Compound  Symmetry  System  Theory  Result  observed
pyrite-type RhS2  -  -  DFT (PBEsol)  mean linear thermal expansion coefficient at 300 K 3.745 10⁻⁶/K; mean Grüneisen parameter at 300 K 0.665; heat capacity at constant pressure at 300 K 69.03 J/(mol K); entropy at 298.15 K 81.18 J/(mol K)  -
hexagonal LiBa3Rh  P6_3/mmc, hexagonal  -  r²SCAN+rVV10, quasi-harmonic to first order, at constant pressure  heat capacity at constant pressure at 300 K by r2SCAN 127.5 J/(mol K)  -
LaRhSi3  I4mm  -  r²SCAN, quasi-harmonic to first order, at constant pressure, with the electrons' part, if any  heat capacity at constant pressure at 300 K by r2SCAN 115.5 J/(mol K)  -
SrAgP  P63/mmc  -  DFT (PBEsol)  entropy at 298.15 K 112.77 J/(mol K)  -
hexagonal Ni4BP  P-6, hexagonal  -  PBEsol, harmonic, at constant volume  harmonic heat capacity at 298 K by PBEsol 127.8 J/(mol K)  -
K2TlAg3S3  Cmcm  -  PBEsol, harmonic, at constant volume  harmonic heat capacity at 298 K by PBEsol 214.2 J/(mol K)  -
tetragonal MnZrV2O8  I-4m2, tetragonal  -  PBEsol, harmonic, at constant volume  harmonic heat capacity at 298 K by PBEsol 224 J/(mol K)  -
D022 VAl3  -  -  PET-OMAD-S (machine-learned potential)  mean linear thermal expansion coefficient at 300 K 12.43 10⁻⁶/K; mean Grüneisen parameter at 300 K 1.729; heat capacity at constant pressure at 300 K 88.04 J/(mol K); entropy at 298.15 K 84.96 J/(mol K)  -
trigonal Sr3Nb6Si4O26  P31m, trigonal  temperature: 300  self-consistent phonons (a learned potential corrected by r²SCAN, on DFT's structure as the potential relaxed it when warm)  vibrational free energy at 300 K by SCPH in a potential corrected to r2SCAN 47.8 meV per atom; vibrational entropy at 300 K by SCPH in a potential corrected to r2SCAN 757 J/(mol K); temperature from which it is stable by SCPH in a potential corrected to r2SCAN 0.0 K; anharmonicity σ, without zero-point motion, at 300 K by SCPH in a potential corrected to r2SCAN 0.25  -
orthorhombic Tl2AgCuS2  Pccm, orthorhombic  element: Cu  PBEsol, harmonic, at constant volume  harmonic heat capacity at 298 K by PBEsol 145.2 J/(mol K)  -
hexagonal Be  P6_3/mmc, hexagonal  -  PET-OMAD-S (machine-learned potential)  lowest optical phonon at the zone centre (negative if imaginary) 466.2 cm⁻¹; mean linear thermal expansion coefficient at 300 K 12.83 10⁻⁶/K; thermal expansion coefficient across the c axis at 300 K 13.91 10⁻⁶/K; thermal expansion coefficient along the c axis at 300 K 10.67 10⁻⁶/K; mean Grüneisen parameter at 300 K 1.380; heat capacity at constant pressure at 300 K 15.93 J/(mol K)  linear thermal expansion coefficient = 12 10⁻⁶/K (at STP), linear thermal expansion coefficient = 12 10⁻⁶/K (α, hcp, in the basal plane, 293 K), linear thermal expansion coefficient = 11 10⁻⁶/K (along c, 291 to 593 K, X-ray diffraction), Grüneisen parameter = 1.2, heat capacity = 16.4 J/(mol K) (298.15 K, evaluated compilation)
hexagonal Ti3O  P6_322, hexagonal  -  PET-MAD, harmonic (on a structure that the potential relaxed and DFT didn't)  ratio of the lowest phonon gap's upper edge to its lower (1 if there is no gap) by a learned potential 1.17; zero-point energy by a learned potential 52.1 meV per atom; vibrational entropy at 298 K by a learned potential 90.4 J/(mol K); harmonic heat capacity at 298 K by a learned potential 84.4 J/(mol K)  -
rhombohedral AgTaO3  R-3c, rhombohedral  -  DFT (PBEsol)  mean linear thermal expansion coefficient at 300 K 8.395 10⁻⁶/K; mean Grüneisen parameter at 300 K 1.754; heat capacity at constant pressure at 300 K 104.45 J/(mol K); entropy at 298.15 K 137.25 J/(mol K)  -
hexagonal KZnP  P6_3/mmc, hexagonal  -  DFT (PBEsol)  entropy at 298.15 K 103.50 J/(mol K)  -
CuAu-type MgIn  -  -  PBEsol, quasi-harmonic to first order, at constant pressure  heat capacity at constant pressure at 300 K by PBEsol 51.0 J/(mol K)  -
tetragonal BaRhSi3  I4mm, tetragonal  -  PET-OMat, quasi-harmonic to first order, at constant pressure, on a structure that the potential relaxed and DFT didn't  heat capacity at constant pressure at 300 K by a learned potential 117.5 J/(mol K)  -